- hexagonal ZrCuGa in P63/mmc: DFT (r2SCAN) absorption of a small sphere in water (400 to 700 nm) 15 μm²/μm³, absorption of a small sphere in water (700 to 1350 nm) 6.8 μm²/μm³
- tetragonal YLuV2Se8 in I-4, (001) biaxial strain, ε = +1.5%: PET-MAD-S 1.6 (machine-learned potential) volume 24.9 Å³/atom
- tetragonal PtAlIn in P4/nmm: DFT-PBEsol density of states within about 0.2 eV of the Fermi level 0.383 states/eV per atom
- monoclinic Cu2SiSe3 in Cc, Se_i: DD-RSH-CAM (remark: further charges may be stable) transition level above valence band (0/-2) 1.51 eV, transition level below conduction band (0/-2) 0.28 eV
- orthorhombic CaRuCu in Imma: DFT (r2SCAN) states at the Fermi level 0.43 per eV per atom
- Ca3Ag3In8 in Immm: DFT (r2SCAN) colour CIELAB (L*) 84, colour CIELAB (a*) 1, colour CIELAB (b*) -2, colour CIELAB (C*) 2
- orthorhombic In5Se5Br in Pmn21: r2SCAN+rVV10 volume 26.8 Å³/atom; vs observed: volume = 26.48 Å³/atom (diffraction)
- tetragonal NaLiSrSiO4 in I-4: r2SCAN+D4 lowest optical phonon at the zone centre (negative if imaginary) 160.9 cm⁻¹, mean electronic relative permittivity 2.817, long-wavelength refractive index (mean over directions) 1.679, birefringence (extraordinary less ordinary index) 0.026
- tetragonal Cr2Mn3Al in P4/mmm, (001) biaxial strain, ε = +3%: DFT (r2SCAN) strain normal to the (001) plane -1.768 %
- monoclinic La3Pd7Ge4 in C2/m: DFT (r2SCAN) energy of formation -0.85 eV/atom
- trigonal NiS2O6F2 in P-3: r2SCAN+U+rVV10 isochoric specific heat at 298 K 0.692 J/(g K)
- orthorhombic ZrAu6Zn5 in Cmmm: DFT (r2SCAN) mean Bader charge (Zr) 1.78 e, mean Bader charge (Au) -0.77 e, mean Bader charge (Zn) 0.57 e